The element Gd has an ionization energy of 593 kJ/mol. The ionization energy of Sc is 633 kJ/mol. What is the ionization energy of Lr? It is 479 kJ/mol. The measured ionization energy of Es is 614 kJ/mol. In the gas phase, Eu has an ionization energy of 547 kJ/mol as a free atom. The measured ionization energy of Sn is 709 kJ/mol. Po has an ionization energy of 812 kJ/mol. Lu's ionization energy is 524 kJ/mol. The ionization energy of Ar is 1521 kJ/mol. Ho's ionization energy is 581 kJ/mol.